Radon has no positive first electron affinity: its atomic anion is unbound.

Tables give the first electron affinity of thorium as 0.61 eV.

The first electron affinity of uranium is 0.31 eV.